When tetragonal Nb2VSn (P42/mmc, no. 131) is calculated with r2SCAN, the niobium 4d density of states at the Fermi energy per eV per niobium atom is 1.56, the vanadium 3d density of states at the Fermi energy per eV per vanadium atom is 1.51, the tin 5s density of states at the Fermi energy per eV per tin atom is 0.024 and the tin 5p density of states at the Fermi energy per eV per tin atom is 0.23. When ZnO (10-10) with a Ta2C (0001) overlayer is calculated with r2SCAN+rVV10 (remark: this method failed a lab check: work of separation), the work of separation per unit area is 3.37 J/m2. We ran r2SCAN+rVV10 on triclinic C9H12ClN (P-1, no. 2) and found that its electron effective mass is 14.00 m_0. We ran r2SCAN+rVV10 on monoclinic Ba2PdP (P21/m, no. 11) and found that its formation enthalpy is -0.90 eV/atom. We ran r2SCAN+U and HSE06 on tetragonal YFe(AsO4)2 (I-4m2, no. 119) and found that its optical permittivity ε_opt is 3.99, its ionic dielectric constant is 24.4, its n is 2.00, its optical anisotropy Δn is 0.202, its sub-bandgap reflectance is 0.111 and its α_el is 17.2 Å³ per formula unit. When tetragonal ScAu2Al2 (I4/mmm, no. 139) is calculated with r2SCAN, the bare conduction-electron plasma energy E_p is 5.84 eV, the lowest bare plasma energy over all polarisations is 4.78 eV, the first (lowest) plasmon energy is 13.18 eV, the LSPR quality factor −ε′/ε″ (λ = 633 nm) is 0.11, the solar absorptance α_s (opaque) is 37 % and the visible light transmittance of a 10 nm film is 24 %. When rhombohedral TiTa5Ge3 (R3, no. 146) is calculated with r2SCAN+SOC, the calculated band gap is 0.00 eV. We ran r2SCAN on monoclinic Cu2HfS3 (P21/m, no. 11) and found that its shear modulus is 27.1 GPa, its Young modulus is 70.4 GPa, its ν is 0.30, its theoretical density is 5.84 g/cm^3, its modulus of hydrostatic compression is 58.0 GPa and its A_U is 1.1. We ran r2SCAN on tetragonal AgSbAs2 (I-42d, no. 122) and found that its minimum optical phonon frequency ω_min at the Γ point (imaginary modes negative) is 27.08 1/cm. When Li2CaSiO4 (I-42m) is calculated with r2SCAN, the volume per atom is 10.2 Å^3/atom. As measured, it has a volume of 10.33 Å³/atom (diffraction). We ran LDA on C28H30O2S2 (P-1) (at 4 GPa) and found that its electron effective mass is 1.11 m_0. When In4Sn3O12 (001) with a TiO (001) overlayer is calculated with r2SCAN+rVV10 (remark: this method failed a lab check: work of separation), the work of separation per unit area is 3.41 J/m2. We ran HSE06 + SOC on conduction-band electrons in orthorhombic SrIn2O4 (Pnma, no. 62) and found that its thermopower at 600 K for a doping level of 1e+18 cm⁻³ is -417 μV/K, its thermopower at 600 K for a doping level of 1e+19 cm⁻³ is -226 μV/K and its thermopower at 600 K for a doping level of 1e+20 cm⁻³ is -76 μV/K. When the (11-1) surface of InPaO4 (P2/c) is calculated with r2SCAN, the surface energy σ is 0.99 J/m2. When trigonal MgBeZn2S4 (P3m1, no. 156) is calculated with LDA (VWN), the calculated band gap is 2.51 eV. When tetragonal CoPd2Pt2 (I4/mmm, no. 139) is calculated with r2SCAN, the μ_0M_s is 0.54 T and the Fermi-level spin polarization is -49 %. When orthorhombic La3ScS6 (Pnnm, no. 58) is calculated with r2SCAN, the electron polaron coupling constant α is 1.35, the electron-polaron binding energy E_b is 49 meV, the effective mass of the electron polaron is 0.68 m_0, the hole Fröhlich coupling constant is 1.50, the polaronic binding energy of a hole is 55 meV and the h⁺ polaron eff. mass is 0.80 m_0. We ran PBEsol on an atomically thin sheet of CrAsS4 (in the unit cell of CrPS4) and found that its EA is 5.52 eV. When triclinic BaAu2SiSe3S (P1, no. 1) is calculated with r2SCAN+rVV10, the effective electron mass at 9° to the a direction is 0.22 m_0, the electron effective mass at 8° from [01−1] is 0.29 m_0 and the electron effective mass at 4° from [1−1−1] is 0.40 m_0. We ran HSE06 on the O 1s level in orthorhombic Ga2GeO5 (Pnnm, no. 58) and found that its VBM-referenced binding energy (BE) is 527.29 eV. When a (001)-oriented alpha-BaZn2As2 surface (As-terminated, with Zn beneath) is calculated with r2SCAN, the displacement of surface arsenic atoms away from the middle of the slab is 0.08 Å. We ran GW (G0W0 from r2SCAN) on paraelectric LiNbO3 (R-3c) and found that its calculated band gap is 4.03 eV. When LiNbO3 (R3c) is measured, the band gap is 4.09 eV (UV absorption edge). We ran r2SCAN on tetragonal BaNiZnGa2 (P4/mmm, no. 123) and found that its avg. Bader charge (Ba) is 1.02 e, its avg. Bader charge (Ni) is -0.62 e, its avg. Bader charge (Zn) is -0.08 e and its avg. Bader charge (Ga) is -0.16 e. We ran r2SCAN with HSE06 band edges on La_Sr in monoclinic Sr3B6O11F2 (P21, no. 4) (2a site at x = 0.45, y = 0.16, z = 0.95, growth conditions giving the lowest defect formation energy) and found that its formation energy for E_F in the middle of the band gap is -0.23 eV. We ran PBEsol on tetragonal AlGaTe5 (I-4, no. 82) and found that its minimum optical phonon frequency ω_min at the Γ point (imaginary modes negative) is 64.98 1/cm, its mean high-frequency relative permittivity is 15.40 and its orientationally averaged refractive index in the long-wavelength limit is 3.924. When Ba2NiRhIn4 (Amm2) is calculated with r2SCAN, the barium 5d density of states at the Fermi energy per eV per barium atom is 0.39, the nickel 3d density of states at the Fermi energy per eV per nickel atom is 0.47, the rhodium 4d density of states at the Fermi energy per eV per rhodium atom is 0.53, the indium 5s density of states at the Fermi energy per eV per indium atom is 0.051 and the indium 5p density of states at the Fermi energy per eV per indium atom is 0.43. We ran HSE06 on open-framework Si (Si24) (Cmcm, no. 63) (+1.6% [010] uniaxial strain) and found that its minimum optical phonon frequency ω_min at the Γ point (imaginary modes negative) is 62.17 1/cm. We ran r2SCAN on orthorhombic EuSbBS4 (Pnma, no. 62) and found that its avg. Bader charge (Eu) is 1.57 e, its avg. Bader charge (Sb) is 1.23 e, its avg. Bader charge (B) is 1.79 e and its avg. Bader charge (S) is -1.15 e. When TbTiGe (I4/mmm) is calculated with r2SCAN, the avg. Im ε_inter for λ from 800 to 2500 nm is 19. When a (101)-oriented tetragonal SrSbSe2F surface (P4/nmm, no. 129) (Sb-terminated, with Se beneath and, on the other side, F-terminated, with SrSe beneath) is calculated with r2SCAN+rVV10, the mean E_surf is 0.56 J/m2 and the average isotropic surface stress (positive = tensile) is 0.6 N/m. When a (100)-oriented orthorhombic ZnAlON surface (Pca21, no. 29) (ZnAlON-terminated, with ZnAlON beneath, from the bulk band edges) is calculated with r2SCAN, the surface EA is 3.48 eV. We ran r2SCAN+rVV10 on triclinic Na2Al2Te3S (P1, no. 1) and found that its theoretical density is 3.69 g/cm^3, its E_hull (compound itself excluded from the hull) is 27 meV per atom and its cohesive energy per atom is 3.47 eV/atom.